Simulation summary

Calculations on tetragonal PbBiSe2F [P4/nmm, #129] with PBEsol (remark: without LO-TO splitting) yield a highest Γ-point phonon frequency of 280 1/cm.
Calculations on monoclinic SrFeP2O7 [P21/c, #14] with r²SCAN+U (remark: without LO-TO splitting) yield a highest Γ-point phonon frequency of 1162 1/cm.
Calculations on rhombohedral La2ZnPdO6 [R-3, #148] with r2SCAN (remark: without LO-TO splitting) yield a highest Γ-point phonon frequency of 634 1/cm.
With r2SCAN, we obtain for Pb2TiNbO6 [P4/mmm] (+1% biaxial strain in the (001) plane) (remark: without LO-TO splitting) a highest Γ-point phonon frequency of 636 1/cm.
Calculations on HgTe [F-43m] (-1.5% biaxial strain in the (001) plane) with BEEF-vdW (remark: without LO-TO splitting) yield a highest Γ-point phonon frequency of 95 1/cm. When HgTe (zinc blende, F-43m) is measured, the highest zone-centre phonon is 116 cm⁻¹ (film, 1.5 K, resonant Raman scattering).
With r2SCAN, we obtain for tetragonal SrCuSeF [P4/nmm, #129] (remark: without LO-TO splitting) a highest Γ-point phonon frequency of 305 1/cm.
Calculations on trigonal ordered ZnSe0.2S0.8 [P3m1, #156] with r2SCAN (remark: without LO-TO splitting) yield a highest Γ-point phonon frequency of 339 1/cm.
With r2SCAN, we obtain for trigonal MgHgZn2Se4 [P3m1, #156] (remark: without LO-TO splitting) a highest Γ-point phonon frequency of 312 1/cm.
With PET-OMat-S (machine-learned potential), we obtain for MgGa2GeN4 [I-42m] (-0.5% uniaxial strain along [001]) (remark: without LO-TO splitting) a highest Γ-point phonon frequency of 681 1/cm.
With r2SCAN, we obtain for CdZn2In2O6 [R3m] (+3% biaxial strain in the (11-20) plane, other dimensions held) (remark: without LO-TO splitting) a highest Γ-point phonon frequency of 635 1/cm.
Calculations on monoclinic Cu2Ga2SeS3 [C2, #5] with r2SCAN (remark: without LO-TO splitting) yield a highest Γ-point phonon frequency of 350 1/cm.
With r2SCAN, we obtain for tetragonal Sr3In2O6 [I4/mmm, #139] (remark: has imaginary modes; without LO-TO splitting) a highest Γ-point phonon frequency of 621 1/cm.
With r²SCAN+D3(BJ)-ATM, we obtain for monoclinic Mg2CdZnO4 [Cm, #8] (remark: without LO-TO splitting) a highest Γ-point phonon frequency of 578 1/cm.
Calculations on monoclinic NiCu5 [P2/m, #10] with PBEsol (remark: without LO-TO splitting) yield a highest Γ-point phonon frequency of 273 1/cm.
With HSE06, we obtain for hexagonal SrZn5 [P6/mmm, #191] (same cell size and shape as SrPt5) (remark: without LO-TO splitting) a highest Γ-point phonon frequency of 202 1/cm.
With PET-OMAD-S (machine-learned potential), we obtain for tetragonal CsLiZnSe2 [I-4m2, #119] (remark: without LO-TO splitting) a highest Γ-point phonon frequency of 371 1/cm.
Calculations on orthorhombic CaMgS2 [Cmcm, #63] with r2SCAN (remark: without LO-TO splitting) yield a highest Γ-point phonon frequency of 386 1/cm.
With r2SCAN, we obtain for monoclinic Sr2Ti3O8 [C2/m, #12] (remark: without LO-TO splitting) a highest Γ-point phonon frequency of 694 1/cm.
Calculations on monoclinic LiTlHPO3 [C2, #5] with r²SCAN+rVV10 (remark: without LO-TO splitting) yield a highest Γ-point phonon frequency of 2349 1/cm.
With PET-OMAD-S (machine-learned potential), we obtain for WC-type ZrS (+2% (10-10) biaxial strain) (remark: without LO-TO splitting) a highest Γ-point phonon frequency of 317 1/cm.
Calculations on orthorhombic AuBi [Cmcm, #63] with BEEF-vdW (remark: without LO-TO splitting) yield a highest Γ-point phonon frequency of 131 1/cm.
With PBEsol+D3(BJ)-ATM, we obtain for tetragonal ordered Rb2Te0.5Se0.5 [P4/mmm, #123] (remark: without LO-TO splitting) a highest Γ-point phonon frequency of 105 1/cm.
Calculations on hexagonal YHI2 [P63/mmc, #194] with optB88-vdW (remark: without LO-TO splitting) yield a highest Γ-point phonon frequency of 909 1/cm.
With r2SCAN, we obtain for orthorhombic Li2SiO3 [Cmc21, #36] (remark: without LO-TO splitting) a highest Γ-point phonon frequency of 1036 1/cm.
Calculations on tetragonal TaPd [P4/nmm, #129] (-3% (001) biaxial strain) with EAM (force field) (remark: doubtful: it relaxed to a cell whose proportions differ from the given one's by over 8%; without LO-TO splitting) yield a highest Γ-point phonon frequency of 175 1/cm.
Calculations on YScRuAg [P4mm] with PET-MAD-S 1.6 (machine-learned potential) (remark: without LO-TO splitting) yield a highest Γ-point phonon frequency of 260 1/cm.
With MACE-MPA-0 (machine-learned potential), we obtain for orthorhombic Ni4P2O9 [Pnma, #62] (remark: without LO-TO splitting) a highest Γ-point phonon frequency of 1160 1/cm.
With PET-OMat-S (machine-learned potential), we obtain for tetragonal TaNi [P4/nmm, #129] (remark: without LO-TO splitting) a highest Γ-point phonon frequency of 233 1/cm.
Calculations on orthorhombic perovskite ScAlO3 with r2SCAN (remark: without LO-TO splitting) yield a highest Γ-point phonon frequency of 728 1/cm.
Calculations on hexagonal RbSrSb [P63/mmc, #194] with PBEsol (remark: without LO-TO splitting) yield a highest Γ-point phonon frequency of 119 1/cm.
With r²SCAN+U, we obtain for triclinic Ag6CoF12 [P-1, #2] (remark: without LO-TO splitting) a highest Γ-point phonon frequency of 497 1/cm.
With r2SCAN, we obtain for monoclinic Al2SSe2 [Cc, #9] (-2% (010) biaxial strain) (remark: without LO-TO splitting) a highest Γ-point phonon frequency of 495 1/cm.